Reported measurements

[measured] ZrBi (Cmcm, 24 atoms per cell, 293 K, diffraction): cell volume = 595.2 Å³, or 24.80 Å³ per atom
[measured] RbI (rock-salt, Fm-3m, Z = 4, 298 K, powder X-ray diffraction): cell volume = 395.4 Å³, or 49.43 Å³ per atom
[measured] LaBi (B1 (rock salt), Fm-3m, Z = 4): cell volume = 288.8 Å³, or 36.10 Å³ per atom
[measured] SrLiTa2HO7 (Ama2, Z = 4, 295 K, neutron powder diffraction): cell volume = 576.2 Å³, or 12.00 Å³ per atom
[measured] Fe7Mo6 (μ, R-3m, hexagonal axes, 39 atoms per cell, X-ray diffraction): cell volume = 503.2 Å³, or 12.90 Å³ per atom
[measured] Cd2B2O5 (P-1, Z = 2, 293 K, diffraction): cell volume = 210.2 Å³, or 11.68 Å³ per atom
[measured] Se (A8, P3121, 3 atoms per cell): cell volume = 81.28 Å³, or 27.09 Å³ per atom
[measured] K(NiS)2 (I4/mmm, 10 atoms per cell, 300 K, synchrotron X-ray powder diffraction): cell volume = 184.4 Å³, or 18.44 Å³ per atom
[measured] Si2H6S (Pbcn, 72 atoms per cell, diffraction): cell volume = 1043 Å³, or 14.48 Å³ per atom
[measured] H7C6BrNCl (Pca21, 64 atoms per cell, 200 K, diffraction): cell volume = 764.2 Å³, or 11.94 Å³ per atom
[measured] Fe3P2O8 (P21/c, 52 atoms per cell, diffraction): cell volume = 601.7 Å³, or 11.57 Å³ per atom
[measured] GdTiGe (I4/mmm, Z = 4, diffraction): cell volume = 254 Å³, or 21.17 Å³ per atom
[measured] MnTe2O5 (P42/nbc, Z = 8, diffraction): cell volume = 997 Å³, or 15.58 Å³ per atom
[measured] PrCuSe2 (P21/c, Z = 4, diffraction): cell volume = 357.1 Å³, or 22.32 Å³ per atom
[measured] NaBeSb (Ni2In type, P63/mmc, Z = 2, X-ray diffraction): cell volume = 138.6 Å³, or 23.10 Å³ per atom
[measured] InTe (I4/mcm, 16 atoms per cell): cell volume = 508.8 Å³, or 31.80 Å³ per atom
[measured] Ga2O3 (R-3c, hexagonal axes, 30 atoms per cell, powder): cell volume = 288.8 Å³, or 9.63 Å³ per atom
[measured] NaNiO2 (C2/m, 8 atoms per cell, diffraction): cell volume = 79.82 Å³, or 9.98 Å³ per atom
[measured] C14H16N2O8Zn (P-1, 41 atoms per cell, 223 K, diffraction): cell volume = 371.8 Å³, or 9.07 Å³ per atom
[measured] Al(MoS2)4 (F-43m, 52 atoms per cell, 300 K, X-ray powder diffraction): cell volume = 920.9 Å³, or 17.71 Å³ per atom
[measured] CuCl2CuB2O4(H2O)4 (bandylite, P4/n, 22 atoms per cell, single crystal, Weissenberg X-ray diffraction): cell volume = 215 Å³, or 9.77 Å³ per atom
[measured] Ni3Pb2S2 (shandite (β), R-3m, hexagonal axes, Z = 3, 298 K): cell volume = 367.8 Å³, or 17.51 Å³ per atom
[measured] MgTiO3 (geikielite, R-3, hexagonal axes, 30 atoms per cell, powder, 1163 K, high-temperature XRD): cell volume = 316.3 Å³, or 10.54 Å³ per atom
[measured] ZnCr2O4 (spinel, Fd-3m, 56 atoms per cell): cell volume = 571.8 Å³, or 10.21 Å³ per atom